DFT results

We ran HSE06 on BaAs2Sb (C2/m) and found that its calculated smallest direct gap is 1.193 eV.
We ran r2SCAN+U on Pu2ZnBa3O9 (P-3m1, No. 164) and found that its sizes of spin moments (with spin-orbit coupling, Pu) is 2.56 μB.
We ran phonons at Γ and the response to a field (r2SCAN+rVV10) on Hf2N2S (Immm, No. 71) and found that its static permittivity, as AMSET was given it is 24.8 and its polar phonon's effective energy is 68 meV.
We ran r2SCAN on Ni2CuZn (P4/mmm) and found that its electrons per atom (filled shells, Ni 3d) is 9.0, its band centre from the Fermi level (filled shells, Ni 3d) is -1.60 eV, its electrons per atom (filled shells, Cu 3d) is 9.8, its band centre from the Fermi level (filled shells, Cu 3d) is -2.87 eV, its electrons per atom (filled shells, Zn 3d) is 10 and its band centre from the Fermi level (filled shells, Zn 3d) is -7.31 eV.
We ran r2SCAN+rVV10 on a-Si17.6La7.4Ti6.7Al3.5O64.9 (remark: a learned potential made the glass) and found that its harmonic heat capacity (500 K) is 0.696 J/(g K) and its harmonic heat capacity (600 K) is 0.732 J/(g K).
When a-Al21.9Y8.2Ta7.1O62.8 is calculated with r2SCAN+rVV10 (remark: a learned potential made the glass), the density is 4.890 g/cm³, the Young's modulus is 124.765 GPa, the mean coordination of the cations is 5.266, the mean bond length is 1.987 Å and the formation energy is -3.323 eV/atom.
When a random substitutional alloy of CdSTe (Te fraction 0.9) (P6_3mc, No. 186) is calculated with r2SCAN+rVV10, the formation energy is -0.5 eV/atom.
When La2ScPd3Ge4 (P-4m2) is calculated with r2SCAN, the permittivity at 633 nm (ε1) is 0.62 and the permittivity at 633 nm (ε2) is 15.
When holes in Bi4GeTe6S (P-3m1) is calculated with r2SCAN + SOC (remark: The undoped crystal's own electrons and holes change the coefficient by 10 μV/K or more up to 10¹⁹ per cm³ at 300 K, up to 10²⁰ at 600 K and up to 10²⁰ at 900 K, and the second set's often at heavier doping and lower temperature too. Those values, of which some even have their sign reversed, hang on the gap, and on giving electrons and holes the same relaxation time. r2SCAN can close a real gap. HSE06 gives these bands a gap of 0.06 eV), the Seebeck coefficient at 900 K (doping 1e+20 per cm³) is 103 μV/K and the Seebeck coefficient at 900 K (doping 1e+21 per cm³) is 85 μV/K.
We ran r2SCAN+rVV10 with HSE06 band edges on Gd on Mo's site in Mo2SeS3 (P3m1) (site 1a at 0 0 0) (remark: further charges may be stable; 4f levels left out) and found that its transition level above valence band (0/-1) is 0.09 eV and its transition level below conduction band (0/-1) is 1.08 eV.
When CdO(100) on a SiO2(100) (P4_12_12) substrate is calculated with r2SCAN+rVV10 with HSE06 band edges, the valence offset (film less substrate) is 1.58 eV and the conduction offset (film less substrate) is -5.10 eV.
When Sr2PbO4-type SnCd2O4(110) (9.7 Å thin film) is calculated with LDA, the surface energy is 1.3 J/m2.
We ran r2SCAN on Mg3ZnIn12 (P4/mmm) and found that its permittivity at 633 nm (ε1) is -44 and its permittivity at 633 nm (ε2) is 14.
We ran r2SCAN+rVV10 on Bi2Sn4Sb (R-3m, No. 166) and found that its field gradient Vzz (Bi) is 1.48 ×10²¹ V/m², its field gradient's asymmetry (Bi) is 0.00, its quadrupole coupling size (Bi) is 15.1 MHz and its highest NQR line (Bi) is 2.51 MHz.
When AuAgZr6 (Pm-3, No. 200) is calculated with SG4, the formation energy is -0.2 eV/atom.
We ran r2SCAN+rVV10 on SbAsO4 (C2/c, No. 15) and found that its magnetic moment is 0.0 μB/atom.
We ran r2SCAN+rVV10 on PaTlCsCl6 (P-31c, No. 163) and found that its energy above hull is 58 meV/atom, its cohesive energy is 4.07 eV/atom, its density is 4.14 g/cm³ and its formation energy with spin-orbit coupling is -2.059 eV/atom.
When Pd3S(110)/OsSb2(110) is calculated with r2SCAN+rVV10 (remark: this method failed a lab check: work of separation), the work of separation is 2.47 J/m².
When AlAuSr (P2_13, No. 198) is calculated with r2SCAN, the quadrupole coupling size (Al) is 13.0 MHz and the highest NQR line (Al) is 3.90 MHz.
We ran r2SCAN on Y2RuSi2 (P4/mbm) and found that its states at the Fermi level is 0.45 per eV per atom.
We ran HSE06 on Sr3Ga2N4 (Pnna) and found that its lattice thermal conductivity along a at 300 K by the Boltzmann equation in HSE06 is 2.59 W/(m K), its lattice thermal conductivity along b at 300 K by the Boltzmann equation in HSE06 is 3.18 W/(m K), its lattice thermal conductivity along c at 300 K by the Boltzmann equation in HSE06 is 2.12 W/(m K), its free path beyond which half of the heat is carried at 300 K by the Boltzmann equation in HSE06 is 18.5 nm, its mean lattice thermal conductivity with one isotope of each element at 300 K by the Boltzmann equation in HSE06 is 2.66 W/(m K) and its share of the heat-carrying phonons' scattering that is by four-phonon collisions at 300 K by the Boltzmann equation in HSE06 is 6.0 %.
We ran MACE-MPA-0 (machine-learned potential) on Ru5IrTa2Si4 (I4/mmm, No. 139) and found that its formation energy is -0.6 eV/atom.
When Sn5Sb4As (I4/mmm, No. 139) is calculated with r2SCAN+rVV10, the interband ε2 (3 eV) is 6.8 and the interband ε2 (5 eV) is 2.6.
When rhombohedral BaBiO3 (R-3) (+1.6% uniaxial strain along [0001], other dimensions held) is calculated with PET-OMat-S (machine-learned potential) (remark: without LO-TO splitting), the highest zone-center phonon is 445 cm-1. In the lab, unstrained BaBiO3 (breathing-distorted perovskite, C2/m) shows a highest zone-centre phonon of 565 cm⁻¹ (Raman scattering).
When Hf2W3Mo2Zn (P4/mmm) is calculated with r2SCAN, the bulk modulus is 201 GPa.
We ran r2SCAN on AlFe8Ta3 (P3m1, No. 156) and found that its states at Fermi level with spin-orbit coupling is 0.58 per eV per atom and its cohesive energy with spin-orbit coupling is 5.36 eV/atom.
We ran r2SCAN with HSE06 band edges on a Cl_O center in VLaO4 (P2_1/c, No. 14) (4e (0.34, 0.61, 0.02), under optimal growth conditions for forming this defect) (remark: further charges may be stable) and found that its formation energy with Fermi level at valence band top (charge +1) is -1.71 eV and its formation energy with Fermi level at valence band top (charge 0) is 1.67 eV.
When In2Ag4Ba3 (C2/m, No. 12) is calculated with r2SCAN, the resistivity times mean free path along worst axis is 43.1 ×10⁻¹⁶ Ω m².
We ran r2SCAN + SOC on Mo3Lu2O12 (C2/c, No. 15) and found that its valence spin splitting is 0.00 meV, its valence spin splitting coefficient α is 0.00 eV Å, its conduction spin splitting is 0.00 meV and its conduction spin splitting coefficient α is 0.00 eV Å.
When Sc2O2Se (P6_3/mmc, No. 194) is calculated with r2SCAN, the formation energy is -3.2 eV/atom.
We ran r2SCAN with HSE06 band edges on a La_i center in MoLa2O6 (I4_1/acd, No. 142) and found that its transition level above valence band (+3/+2) is 2.53 eV, its transition level below conduction band (+3/+2) is 1.48 eV, its transition level above valence band (+2/+1) is 2.77 eV, its transition level below conduction band (+2/+1) is 1.23 eV, its transition level above valence band (+1/0) is 3.05 eV and its transition level below conduction band (+1/0) is 0.95 eV.
When CdZnTe2(112) [zincblende (110)] on an InGaSb2(112) [zincblende (110)] substrate, fit 2 is calculated with HSE06 (remark: not checked against measurements), the valence offset (film less substrate) is -0.78 eV and the conduction offset (film less substrate) is 0.64 eV.